Computed values

With DD-RSH-CAM, we obtain for a Mn-for-Ba substitution (Mn_{Ba}) in cubic BaF2 (space group Fm-3m) (remark: further charges may be stable) a transition level above valence band (0/-2) of 10.67 eV, a transition level below conduction band (0/-2) of 1.80 eV, a transition level above valence band (-2/-3) of 11.72 eV and a transition level below conduction band (-2/-3) of 0.74 eV.
Calculations on I4/mmm Ba2SnO4(001) on Pa-3 MgSe2(100) with r²SCAN+rVV10 with HSE06 band edges yield a valence offset (film less substrate) of 0.367 eV and a conduction offset (film less substrate) of 2.12 eV.
Calculations on Cd1 Cu2 S3 Si1 Te1 (space group Cm) with r2SCAN meta-GGA yield a mean phonon frequency (Cu) of 110 cm-1, a mean phonon frequency (Cd) of 94 cm-1, a mean phonon frequency (Si) of 360 cm-1, a mean phonon frequency (Te) of 124 cm-1 and a mean phonon frequency (S) of 265 cm-1.
Calculations on Cr5Ga (space group Cmmm) with r2SCAN meta-GGA yield a bulk modulus of 111 GPa.
Calculations on single-layer MoTe2 on a Mg (0001) electrode with r²SCAN+rVV10 yield a unrelaxed work of separation of 0.371 J/m², a spacing of 3.11 Å, a work function of the contact of 3.94 eV and a change of vacuum level on adding the sheet of 0.236 eV.
With r²SCAN with HSE06 band edges, we obtain for the Ni3Si/Si (111) metal-semiconductor junction, with segregated Ir (remark: this method failed its lab check) an electron barrier of 0.67 eV and a hole barrier of 0.45 eV.
Calculations on ordered Mg0.75Zn0.25O (space group Pmmm) (+1% biaxial strain in the (100) plane) with rSCAN yield a computed band gap of 3.70 eV.
With HSE06 hybrid DFT, we obtain for Bi12SnO20 (space group I23) a computed band gap of 3.64 eV. As measured, Bi12SnO20 (I23) has a band gap of 2.86 eV (powder, 295 K, diffuse reflectance).
Calculations on C4 Hf1 Zr4 (space group C2/m) (spin-orbit: if heavy) with the Boltzmann equation for a metal (on r²SCAN's electron-phonon coupling, with PBEsol's spin-orbit correction) yield a phonon-limited resistivity at 300 K in r2SCAN, with any correction for spin-orbit coupling of 21.78 μΩ cm, a phonon-limited resistivity at 300 K along the best direction of 15.39 μΩ cm, a ratio of the highest to the lowest resistivity by direction of 2.54, a mean free path of electrons at 300 K in r2SCAN, with any correction for spin-orbit coupling of 10.8 nm, a Drude lifetime of the electrons at 300 K in r2SCAN, with any correction for spin-orbit coupling of 19.4 fs and a resistivity at 300 K of a square wire 8 nm wide in r2SCAN, with any correction for spin-orbit coupling of 30.6 μΩ cm.
Calculations on Sn3 Sr2 Zn2 (space group Cmcm) with r2SCAN meta-GGA yield an absorption of a small sphere in water (400 to 700 nm) of 15 μm²/μm³ and an absorption of a small sphere in water (700 to 1350 nm) of 4.7 μm²/μm³.
Calculations on Cs2 F6 Tl2 Zn1 (space group C2/m) with r2SCAN meta-GGA yield an electron effective mass of 0.82 electron masses.
Calculations on Ga4GeSb2Te (space group I-42m) with GGA-PBEsol yield a shear modulus (Hill average) of 30.32 GPa, a Young's modulus (Hill average) of 75.95 GPa, an elastic constant C11 of 79.25 GPa, an elastic constant C12 of 37.39 GPa, an elastic constant C13 of 36.75 GPa and an elastic constant C33 of 80.47 GPa.